According to revPBE+D3, Cs₂In₂(Te₄O₁₀)(TeO₃)₂ (space group No. 2) has an E_f of -1.23 eV/atom.
At the MACE-MPA-0 (machine-learned potential) level, Sr2AgCuSe4 (space group C2/m) shows a lowest optical phonon frequency at Γ (imaginary shown as negative) of -30.80 cm^-1.
According to r²SCAN, K₂Se₂O₅ (space group No. 1) has a mh at 4° to [100] of 3.0 m0, a hole effective mass at 12° from the normal to the ac plane of 17 m0 and a mh* (15° from c) of 31 m0.
At the r²SCAN level, LiAc₂InS₅ (space group No. 36) shows an electron occupation of the 5s subshell per indium atom of 0.9, a centre of gravity of the occupied In 5s states with respect to the top of the valence band of -6.24 eV, an electron occupation of the 5p subshell per indium atom of 1.6, an electron occupation of the 6d subshell per actinium atom of 1.7, an electron occupation of the 5f subshell per actinium atom of 0.5 and a centre of gravity of the occupied Ac 5f states with respect to the top of the valence band of -2.84 eV.
According to r²SCAN, LaCo₂B₂ (space group No. 139) has an absolute value of eQV_zz/h at the cobalt nucleus of 18.0 MHz, a highest Co NQR frequency of 3.86 MHz, an electric field gradient Vzz at B of 0.88 ×10²¹ V/m², a ηQ(B) of 0.00, an absolute value of eQV_zz/h at the boron nucleus of 0.861 MHz and a highest B NQR frequency of 0.430 MHz.
According to r²SCAN, Ti₂Ni₉Pd (space group No. 123) has a Ti 3d projected DOS at the Fermi level (states/eV per Ti atom) of 0.35, a Ni 3d projected DOS at the Fermi level (states/eV per Ni atom) of 0.86 and a Pd 4d projected DOS at the Fermi level (states/eV per Pd atom) of 0.77.
At the r2SCAN+rVV10 level, (NH₄)₂CdNi(SCN)₆ (space group No. 14) shows a formation energy relative to the convex hull of 181 meV per atom, an E_coh of 4.34 eV/atom and a ρ_calc of 2.10 g/cc.
Measurements on Cs4Zn3F10 (Cmce) find a volume of 18.35 Å³/atom (293 K, diffraction). According to r²SCAN, Cs₄Zn₃F₁₀ (space group No. 64) has a V/N of 18.3 Å³ per atom.